Computed values

InSbF$_6$ [R-3]; r2SCAN+rVV10; magnetization M 0.00 μB/atom
Sc$_4$PtCu$_3$ [P4/mmm]; r²SCAN; Sc-3d N(E$_F$) per eV per Sc atom 0.77; Pt-5d N(E$_F$) per eV per Pt atom 0.18; Cu-3d N(E$_F$) per eV per Cu atom 0.12
C8H4F4N2O4 [C2/c]; r2SCAN+rVV10; cell volume per atom 10.2 Å³ per atom; vs experimental value: volume = 10.95 Å³/atom (299 K, diffraction)
LiBaTeF [P4/nmm]; r2SCAN+rVV10; energy separation to the next conduction band at the CBM 0.50 eV; minimum VB1–VB2 splitting over states near the VBM 0.00 eV; hole effective mass in the lightest direction 0.59 m_0; hole effective mass in the heaviest direction 46.38 m_0; depth of the highest opposite-spin valence state below the valence band maximum 0.00 eV; separation ΔE between the top valence band and the next lower band at the hole band edge 0.00 eV